Calculated properties

- cubic dimagnesium stannide, (001) biaxial strain, ε = +2%: PET-OMat-S (machine-learned potential) lowest optical phonon at the zone centre (negative if imaginary) 167.2 cm⁻¹
- matlockite-type BaFI (P4/nmm): PET-OMAD-S (machine-learned potential) lowest optical phonon at the zone centre (negative if imaginary) 59.80 cm⁻¹
- KTaO3 (Pm-3m), -3% uniaxial strain along [001]: PBEsol lowest optical phonon at the zone centre (negative if imaginary) -116.2 cm⁻¹
- titania (TiO2) (P4_12_12, #92), at 4.5 GPa: PBE lowest optical phonon at the zone centre (negative if imaginary) 48.70 cm⁻¹, mean electronic relative permittivity 4.183, long-wavelength refractive index (mean over directions) 2.045, birefringence (extraordinary less ordinary index) -0.052; vs measured: TiO2 (phase not stated) at ambient pressure: refractive index = 2.71 (polymorph); TiO2 (rutile, P42/mnm) at ambient pressure: electronic permittivity = 7.3 (square of refractive index), size of the birefringence = 0.287 (at 589 nm)
- Nb2Si2C3 (I4/mmm, #139): PBEsol lowest optical phonon at the zone centre (negative if imaginary) 38.12 cm⁻¹
- cubic calcium difluoride: PBEsol lowest optical phonon at the zone centre (negative if imaginary) 254.0 cm⁻¹, mean lattice thermal conductivity at 300 K 9.572 W/(m K), mean lattice thermal conductivity at 300 K with a single isotope of each element 9.619 W/(m K); vs measured: thermal conductivity = 9.5 W/(m K) (fluorite, 298 K, natural)
- rocksalt strontium sulphide (Fm-3m, #225), +2.4% uniaxial deformation along [111]: PBEsol lowest optical phonon at the zone centre (negative if imaginary) 179.7 cm⁻¹, mean lattice thermal conductivity at 300 K 11.24 W/(m K), lattice thermal conductivity across the c axis at 300 K 11.32 W/(m K), lattice thermal conductivity along the c axis at 300 K 11.10 W/(m K), mean lattice thermal conductivity at 300 K with a single isotope of each element 11.33 W/(m K)
- PtNiAl4 (I422, #97): RPBE lowest optical phonon at the zone centre (negative if imaginary) 125.4 cm⁻¹
- SC16 aluminium arsenide: AM05 lowest optical phonon at the zone centre (negative if imaginary) 83.42 cm⁻¹
- Pd3Cu3Sn2 (P-6m2): MACE-MPA-0 (machine-learned potential) lowest optical phonon at the zone centre (negative if imaginary) 55.19 cm⁻¹
- AlGa3N4 (P3m1), -0.75% uniaxial strain along [11-20]: GFN1-xTB (tight binding) lowest optical phonon at the zone centre (negative if imaginary) 72.34 cm⁻¹
- β-moly disilicide: PET-MAD-S 1.6 (machine-learned potential) lowest optical phonon at the zone centre (negative if imaginary) 195.2 cm⁻¹
- AgCu2Sb (P-6m2, #187): PET-OMat-S (machine-learned potential) lowest optical phonon at the zone centre (negative if imaginary) 83.88 cm⁻¹
- Al2PSb (P3m1, #156), (0001) biaxial strain, ε = -1.5%: PBEsol lowest optical phonon at the zone centre (negative if imaginary) 61.61 cm⁻¹
- ceria (cerium(IV) oxide) (Fm-3m, #225), -1% uniaxial deformation along [110]: PET-OMat-S (machine-learned potential) lowest optical phonon at the zone centre (negative if imaginary) 260.2 cm⁻¹
- CaAl2Ga2 (P-3m1, #164): r2SCAN lowest optical phonon at the zone centre (negative if imaginary) 106.8 cm⁻¹
- Al4P3As (R3m, #160): GFN1-xTB (tight binding) lowest optical phonon at the zone centre (negative if imaginary) 55.46 cm⁻¹
- WMoS6 (P4mm, #99): PET-OMAD-S (machine-learned potential) lowest optical phonon at the zone centre (negative if imaginary) -93.07 cm⁻¹
- palladium ditelluride (PdTe2), 2D form, strained +2% along both in-plane axes: MACE-MPA-0 (machine-learned potential) lowest optical phonon at the zone centre (negative if imaginary) 45.52 cm⁻¹
- potassium lanthanum sulfide (KLaS2) (R-3m, #166), (0001) biaxial strain, ε = +1.5%: PBEsol lowest optical phonon at the zone centre (negative if imaginary) 93.82 cm⁻¹, mean lattice thermal conductivity at 300 K 3.196 W/(m K), lattice thermal conductivity across the c axis at 300 K 3.967 W/(m K), lattice thermal conductivity along the c axis at 300 K 1.655 W/(m K), mean lattice thermal conductivity at 300 K with a single isotope of each element 3.210 W/(m K)
- half-Heusler NbCoSb: LDA lowest optical phonon at the zone centre (negative if imaginary) 203.4 cm⁻¹
- cubic gallium(III) phosphide, (111) biaxial strain, ε = -1%: PBEsol lowest optical phonon at the zone centre (negative if imaginary) 361.1 cm⁻¹, mean electronic relative permittivity 10.54, long-wavelength refractive index (mean over directions) 3.246; vs measured: unstrained GaP (F-43m): electronic permittivity = 9.11, refractive index = 3.02
- cuprite dicopper oxide: rigid-ion Morse (force field) lowest optical phonon at the zone centre (negative if imaginary) -32.34 cm⁻¹
- In2TeSe, 2D form: PBE lowest optical phonon at the zone centre (negative if imaginary) 33.88 cm⁻¹